Simulation summary

Ba2Sn2Sb2P [C2/m]
functional: r²SCAN+rVV10
formation energy from the elements: -0.72 eV/atom

niobium trisulfide (NbS3) [P21/c], H_i defect
functional: r²SCAN+rVV10 with HSE06 band edges
acceptor level (-/0) above E_v: 0.78 eV
acceptor level (-/0) below E_c: 0.32 eV

P4/mmm Sr2Nb5O9(001) on F-43m ZnSe(110)
functional: r²SCAN+rVV10 with HSE06 band edges
remark: this method failed a lab check: a barrier's change between two metals on one substrate
electron Schottky barrier: -0.41 eV
hole Schottky barrier: 2.75 eV

VPdTe4 [Cm]
functional: optB88-vdW
magnetic moment per atom: 0.16 μB per atom

K2Au2SnS4 [P-1], Au on K's site, site 2i at 0.21 0.19 0.58
functional: r²SCAN+rVV10 with HSE06 band edges
photoluminescence linewidth at room temperature for recombination of a valence-band hole with the defect in charge state -2: 0.36 eV

HfVSi [P4/nmm]
functional: r2SCAN meta-GGA
absorptive part of the interband relative permittivity at 0.5 eV: 43
absorptive part of the interband relative permittivity at 0.75 eV: 34
absorptive part of the interband relative permittivity at 1 eV: 31
absorptive part of the interband relative permittivity at 1.25 eV: 32
absorptive part of the interband relative permittivity at 1.5 eV: 30
absorptive part of the interband relative permittivity at 2 eV: 23

MgSbF5 [P21/c], at 300 kelvin
functional: r2SCAN meta-GGA
κ_L: 1.9 W m-1 K-1
isotope-pure lattice thermal conductivity (LTC): 1.9 W m-1 K-1
κ_L at 100 nm grain size: 1.7 W m-1 K-1
phonon thermal diffusivity D_ph: 0.72 mm²/s
constant-volume heat capacity: 2.58 MJ/(m³ K)
heat-capacity-weighted relative anharmonic linewidth (% of phonon frequency): 4.7

In2Al3As5 [I-4m2]
functional: r²SCANh
computed energy gap: 1.89 eV

MoPd on amorphous SiO2
functional: r2SCAN meta-GGA
remark: a learned potential made the glass
metal gate effective work function: 4.523 eV
work function of the metal surface exposed by separating the interface: 4.460 eV
unrelaxed work of adhesion: 0.649 J m⁻²

Na2SrPbF6 [R3]
functional: HSE06 hybrid DFT
computed minimum direct band gap: 6.18 eV
computed band gap with SOC: 5.80 eV
computed spin-orbit-corrected direct band-gap energy: 5.82 eV

La2Pt4In3Si [P-4m2]
functional: r2SCAN meta-GGA
Pt–In nearest-neighbor distance: 2.59 angstrom
Pt–Si nearest-neighbor distance: 2.59 angstrom
La–In nearest-neighbor distance: 3.45 angstrom

Mg2Al2S2Se3 [P-3m1], -4.5% uniaxial strain along [1-100], other dimensions held
functional: HSE06+D3
computed minimum vertical band gap: 2.531 eV
strain energy per atom: 15.74 meV/atom
uniaxial stress σ (positive in tension): -5.149 GPa

LaPdPt [Imma]
functional: r2SCAN meta-GGA
formation energy from the elements: -0.99 eV/atom

NiRuZnGa [Pmmm]
functional: r2SCAN meta-GGA
average Bader volume of Ni: 12.2 Å^3
average Bader volume of Ru: 16.2 Å^3
average Bader volume of Zn: 10.7 Å^3
average Bader volume of Ga: 11.5 Å^3

Mg3CrRh4 [P4/mmm]
functional: r2SCAN meta-GGA
modulus of rigidity (G): 72.1 GPa
elastic modulus: 185 GPa
Poisson ratio (ν): 0.28
ρ: 7.72 g/cm^3
modulus of hydrostatic compression: 141 GPa
elastic anisotropy index Aᵁ: 0.43

MgSnGe2O6 [C2/c]
functional: r²SCAN shifted to the HSE06 gap
n_∞: 1.89
ε_∞: 3.56
refractive index at 589 nm: 1.95
birefringence in the long-wavelength limit: 0.071
refractive-index anisotropy at 589 nm: 0.076
Abbe no.: 17

AgAlGeS4 [I-4]
functional: r2SCAN meta-GGA
frequency of the highest polar LO mode: 471 1/cm

silica (SiO2) [Cc], (110) surface, O-terminated, with Si beneath, from the bulk band edges
functional: HSE06 hybrid DFT
surface EA: 1.98 eV
lab value: SiO2 (amorphous): surface electron affinity = 0.9 eV (300 K, approximate)

Co4NiPt [P6/mmm]
functional: r2SCAN meta-GGA
formation energy from the elements: -0.03 eV/atom

Ba2RuInO6 [Fm-3m], +1.5% (111) biaxial strain
functional: HSE06 hybrid DFT
remark: not the ground state
average volume per atom: 14.0 Å³/atom
lab value: unstrained Ba2RuInO6 (P-3m1): volume = 14.34 Å³/atom (diffraction)

HfMnRhPt [I-4m2]
functional: r2SCAN meta-GGA
worst-axis resistivity scaling figure of merit ρ_0 × λ: 35.3 ×10⁻¹⁶ Ω m²
spin polarisation of the current: 1 %

Zn2CdHg2Se2Te3 [P1], ordered, space group P1, 54% unlike pairs
functional: r2SCAN meta-GGA
computed energy gap: 0.54 eV

C3H8Cl5N2NaO2Os (100) surface [P-1], terminated by Cl (out of H2ClO), with H2O (out of H2ClO) and Cl beneath, from the bulk band edges
functional: HSE06 hybrid DFT
surface ionisation energy: 7.15 eV

HgCdZnSe3 [Imm2]
functional: PET-OMAD-S (machine-learned potential)
minimum optical phonon frequency ω_min at the Γ point (imaginary modes negative): 27.12 1/cm